First-principles data

- Eu1 Pb3 (space group Pm-3m): DFT-r2SCAN bulk modulus B_0 43 GPa
- β-GaS (space group P6_3/mmc): DFT-r2SCAN bulk modulus B_0 24 GPa [observed: bulk modulus = 37 GPa]
- Ca1 O8 Sr1 V4 (space group C2): r2SCAN+U bulk modulus B_0 176 GPa
- Nb14BeAl6C7 (space group P63/m): DFT-PBEsol bulk modulus B_0 183 GPa
- As4 Fe3 Mn1 (space group Pm): DFT-r2SCAN bulk modulus B_0 76 GPa
- Al5P3S3 (space group Pmm2): DFT-r2SCAN bulk modulus B_0 60 GPa
- Li1 N1 S1 Th1 (space group R-3m): optPBE-vdW bulk modulus B_0 87 GPa
- Fe3Pd (space group Fm-3m): DFT-r2SCAN bulk modulus B_0 179 GPa
- Br2 F1 I1 Mn2 (space group P3m1): r2SCAN+U+rVV10 bulk modulus B_0 31 GPa
- Co2 Ge2 Nb1 V1 (space group Pm): DFT-r2SCAN bulk modulus B_0 193 GPa
- Cu4 Pd1 Si1 (space group C2/m): DFT-r2SCAN bulk modulus B_0 169 GPa
- Hg6GeTe4S4 (space group F-43m): r2SCAN+rVV10 bulk modulus B_0 40 GPa
- P2 V1 (space group C2/m): DFT-r2SCAN bulk modulus B_0 160 GPa
- C4 Si1 Ta2 V1 (space group P3m1): PET-OMAD-S (machine-learned potential) bulk modulus B_0 210 GPa
- Ga1 Hf2 Sb2 Zr4 (space group Amm2): DFT-PBEsol bulk modulus B_0 125 GPa
- Ge1 Hf1 O4 (space group I4_1/a): PBEsol, Reuss's bound at 300 K, on the crystal relaxed again in that bulk modulus B_0 221 GPa [observed: bulk modulus = 242 GPa]
- Al2 In3 N1 P4 (space group Imm2): DFT-PBEsol bulk modulus B_0 85 GPa
- Ni2Ga (space group C2/m): DFT-r2SCAN bulk modulus B_0 193 GPa
- Al3 Ga1 Ir1 Sr1 (space group Pmma): DFT-r2SCAN bulk modulus B_0 71 GPa
- aragonite-type NdBO3: DFT-r2SCAN bulk modulus B_0 124 GPa
- Ag1 Al1 Cd1 Te3 (space group Cm): r2SCAN+rVV10 bulk modulus B_0 47 GPa
- FeNi3Si8 (space group Pm-3m): DFT-r2SCAN bulk modulus B_0 183 GPa
- Ni1 O6 Ta1 V1 (space group C2/m): DFT-r2SCAN bulk modulus B_0 157 GPa
- tetragonal CsPb2Br5 (space group I4/mcm): r2SCAN+rVV10 bulk modulus B_0 19 GPa [observed: bulk modulus = 11.5 GPa (tetragonal layered, high-pressure diffraction)]